Q: What does r²SCAN+rVV10 give for amorphous Si64Mg29Al7 oxide (remark: a learned potential made the glass)?
A: The density is 2.58 g/cm³.

Task: estimate the r²SCAN+rVV10 result for RbMnAlTe3 [Cmcm].
Answer: field gradient Vzz (Rb) 1.21 ×10²¹ V/m², field gradient's asymmetry (Rb) 0.17, quadrupole coupling size (Rb) 3.91 MHz, highest NQR line (Rb) 1.97 MHz, field gradient Vzz (Mn) 3.72 ×10²¹ V/m² and field gradient's asymmetry (Mn) 0.08

Q: What does r²SCAN give for TaVCo2Si2 [Pmn21, No. 31]?
A: The resistivity times mean free path is 56.9 10⁻¹⁶ Ω m², the resistivity times mean free path, along the best axis is 38.9 10⁻¹⁶ Ω m², the resistivity times mean free path, along the worst axis is 94.1 10⁻¹⁶ Ω m² and the spin polarisation of the current, negative for the minority spin is 0.00 %.

Q: What does r²SCAN give for frohbergite (iron ditelluride) (at 300 kelvin)?
A: The lattice thermal conductivity (a) is 19 W/(m K), the lattice thermal conductivity (b) is 18 W/(m K) and the lattice thermal conductivity (c) is 18 W/(m K).
In the lab, it shows a thermal conductivity of 3.36 W/(m K) (polycrystal, 300 K, measured total).

Q: What does r²SCAN+rVV10 give for C6H11N3O6 [P-1, No. 2]?
A: The electron effective mass is 9.50 m_e.

Q: What does HSE give for BaLuF5 [C2/c, No. 15]?
A: The calculated least direct gap is 9.50 eV, the calculated band gap with spin-orbit coupling is 9.46 eV and the calculated least direct gap with spin-orbit coupling is 9.46 eV.

Q: What does r²SCAN give for SrCaNi4Si2 [P-6m2, No. 187]?
A: The calculated band gap is 0.00 eV.

Task: estimate the r²SCAN result for BaSn2 [I41/amd, No. 141].
Answer: interband ε2 (3 eV) 12 and interband ε2 (5 eV) 6.7

Q: What does r²SCAN give for YTeH [P-6m2, No. 187] (uniaxially strained by -1.2% along [0001])?
A: The mean transverse strain is 0.261 %.

Task: estimate the HSE result for NASICON-type TlTi2(PO4)3.
Answer: calculated least direct gap 4.14 eV, calculated band gap with spin-orbit coupling 4.10 eV and calculated least direct gap with spin-orbit coupling 4.13 eV

Task: estimate the PET-MAD-S 1.6 (machine-learned potential) result for Fr2ZnCdAs2 [P-6m2, No. 187] (biaxial ε_∥ = +1.5%, (0001) plane).
Answer: energy relative to the unstrained cell 4.088 meV/atom and mean in-plane stress, positive in tension 1.221 GPa

Q: What does r²SCAN give for Ti2CrPt [P4/mmm, No. 123]?
A: The magnetisation is 0.080 T and the spin polarisation at Fermi level is -51 %.